DFT results

At the r²SCAN level, tetragonal Ba2RhPd3As4 [P-4m2] shows a partial DOS of Ba 5d states at EF per eV and Ba atom of 0.42, a partial DOS of Rh 4d states at EF per eV and Rh atom of 1.11, a partial DOS of Pd 4d states at EF per eV and Pd atom of 0.37, a partial DOS of As 4s states at EF per eV and As atom of 0.048 and a partial DOS of As 4p states at EF per eV and As atom of 0.53.
According to HSEsol, monoclinic Ba2Cu2Cr2TeS5 [Pm] has a cell volume per atom of 21.4 Å³/atom.
At the r²SCAN+rVV10 level, Ti3Al (0001) on PtSn (10-10) shows a work of separation of 2.85 J m⁻², a shortest interatomic distance across the interface of 2.48 angstrom and a contact potential Vc of -0.14 eV.
According to r²SCAN, tetragonal YIrGaAl4 [P4/mmm] has a mean atoms-in-molecules (AIM) charge on Y of 1.39 e, a mean atoms-in-molecules (AIM) charge on Ir of -5.27 e, a mean atoms-in-molecules (AIM) charge on Ga of -1.15 e and a mean atoms-in-molecules (AIM) charge on Al of 1.26 e.
At the r²SCAN level, alpha-AgSbS2 [C2/c] shows a position of the strongest Raman peak of 312 cm-1, a percentage of the total Raman spectral area in the strongest line of 19, a differential Raman cross section per unit volume of the strongest line of 7200 ×10⁻⁹ per cm per sr, a summed Raman efficiency ΣS_i (all peaks) of 38000 ×10⁻⁹ per cm per sr and an average electronic dielectric constant of 8.27.
According to BEEF-vdW, In5GaP4Sb2 [Pmm2] (-0.8% biaxial strain in the (010) plane) has a strain energy of 1.192 meV/atom and a mean in-plane stress (negative in compression) of -0.815 GPa.
At the HSE level, LiAgSn2F10·2H2O [P1] shows a calculated electronic band gap of 4.20 eV.
At the r²SCAN level, monoclinic K3Lu(PO4)2 [P21/m] shows a cell volume per atom of 13.6 Å³/atom. When K3Lu(PO4)2 (P-3) is measured, the volume is 14.68 Å³/atom (diffraction).
According to r²SCAN+U+rVV10, monoclinic CsTiSnCl6 [C2] has a hole eff. mass (b direction) of 5.4 m₀ and an effective mass of holes at 9° to the bc-plane normal of 9.7 m₀.
At the r²SCAN+rVV10 level, Ge5Sb39Se56 glass (remark: a learned potential made the glass) shows an average Born effective charge of Ge of 2.56 e, an average Born effective charge of Sb of 2.68 e and an average Born effective charge of Se of -2.08 e.
According to r²SCAN, hexagonal La3Ni2PtSn3 [P-62m] has a product of resistivity and electron mean free path along the least favourable axis of 84.3 ×10⁻¹⁶ Ω m².
At the r²SCAN level, orthorhombic BaIrGe2 [Cmcm] (remark: metallic, and in good metals electrons carry most of the heat) shows a B/G of 3.45, a longitudinal wave velocity of 3.53 km/s, a shear sound velocity of 1.61 km/s, a vm of 1.82 km/s, a θD of 191 K and a theoretical minimum κL of 0.47 W/m·K.
According to r²SCAN+rVV10 with HSE06 band edges, Hf vacancy in HfI4 [C2/c] (in the growth that favours it most) has a defect formation energy E^f for a mid-gap Fermi level of 5.06 eV.
According to r²SCAN, RbSc2OTe2 [P4/mmm] has a cell volume per atom of 26.6 Å³/atom.
At the GGA-PBEsol level, BeHg3S4 [P-43m] (+2.4% biaxial strain in the (001) plane) shows a cell volume per atom of 22.4 Å³/atom.
At the r²SCAN level, tetragonal Hf2NbRu5B2 [P4/mbm] shows a shear modulus of 140 GPa, an elastic modulus (E) of 357 GPa, a ν of 0.28, a crystal density of 11.9 g/cc, a bulk modulus (K) of 266 GPa and a universal anisotropy index A^U of 0.11.
According to r²SCAN, Br migration by the interstitial mechanism in Al2O3 [R-3c] (corundum, charge -1) has a migration barrier in all three dimensions of 1.61 eV.
At the r²SCAN+rVV10 level, I-42d ZnGeAs2(101) on I-42d CuAlSe2(101), fit 2 shows a work of separation of 0.71 J m⁻², a shortest interatomic distance across the interface of 2.41 angstrom and an interface dipole of -0.51 eV.
According to WC, a Co dopant on a Pd site (CoPd) in tetragonal Y3Pd2Zn [P4/mmm] (1 out of 8) has a mean density of states in a window of roughly ±0.4 eV centred on EF of 0.721 states/eV per atom.
According to r²SCAN+rVV10 with HSE06 band edges, an InGaAs2 (100) [zincblende (110)]/rhombohedral BaTiO3 (11-20) heterostructure has a valence-band offset (InGaAs2 minus BaTiO3) of 3.45 eV and a conduction-band offset (InGaAs2 minus BaTiO3) of 0.34 eV.
According to r²SCAN, monoclinic Cs2Ni2PaS4 [C2/m] has a Vzz(Cs) of -12.8 ×10²¹ V/m², an EFG asymmetry parameter η at the Cs site of 0.06, a size of the Cs NMR quadrupolar coupling CQ of 1.06 MHz, a highest nuclear quadrupole resonance frequency of cesium of 0.227 MHz, a Vzz(Ni) of -6.92 ×10²¹ V/m² and an EFG asymmetry parameter η at the Ni site of 0.96.
According to vdW-DF3-opt1, layered hexagonal MgMoN2 (+4.5% biaxial strain parallel to (10-10), zero out-of-plane strain) has a calculated minimum vertical band gap of 1.501 eV.
At the GGA-PBEsol level, tetragonal CsRbInGaO4 [I-4] (at p = 9 GPa) shows a lowest optical phonon frequency at Γ (imaginary shown as negative) of 88.19 cm-1, an orientationally averaged electronic relative permittivity εr,∞ of 3.842 and a zero-frequency electronic refractive index (directional average) of 1.960.
According to r²SCAN with spin–orbit coupling, valence-band holes in cubic Mg(NO3)2 [Pa-3] (remark: The holes are so heavy that they may hop rather than move in bands, which the calculation assumes) has a thermoelectric power at 300 K and a carrier density of 1e+18 cm⁻³ of 902 uV/K, a thermoelectric power at 300 K and a carrier density of 1e+19 cm⁻³ of 704 uV/K, a thermoelectric power at 300 K and a carrier density of 1e+20 cm⁻³ of 505 uV/K and a thermoelectric power at 300 K and a carrier density of 1e+21 cm⁻³ of 305 uV/K.
At the r²SCAN+rVV10 level, monoclinic Y2Te3 [C2/m] shows a vibrational free energy at 50 K of 20 meV/atom, a vibrational free energy at 100 K of 13 meV/atom, a vibrational free energy at 200 K of -14 meV/atom, a vibrational free energy at 298 K of -53 meV/atom, a vibrational free energy at 600 K of -218 meV/atom and a vibrational free energy at 1000 K of -495 meV/atom.
At the r²SCAN+U level, monoclinic CaV2(PO4)2F2 [C2] shows a net magnetic moment μ of 0.00 μ_B/atom.
According to r²SCAN, Hf3Pd2Si4 [C2/m] has an ε2 at 3 eV excluding the intraband (Drude) term of 14 and an ε2 at 5 eV excluding the intraband (Drude) term of 10.
At the r²SCAN level, cubic ZnGaCr4S8 [F-43m] shows a bulk modulus of 86 GPa.
According to HSE, monoclinic PdAg2Sn4 [C2/m] has a cell volume per atom of 22.4 Å³/atom.
At the r²SCAN level, Ba4Cu3O6Se [Im-3m] shows a C11 of 163 GPa, a C12 of 64.7 GPa and a C44 of 50.8 GPa.
According to r²SCAN, orthorhombic V6WCr5 [Cmmm] has a W local moment of 0.24 μB.
At the r²SCAN+rVV10 with HSE06 band edges level, the HfSiS–1L-MoSe2 interface (remark: this method failed a lab check: a barrier's change between two contacts, against spectra) shows an electron injection barrier of 0.954 eV and a hole injection barrier of 0.851 eV.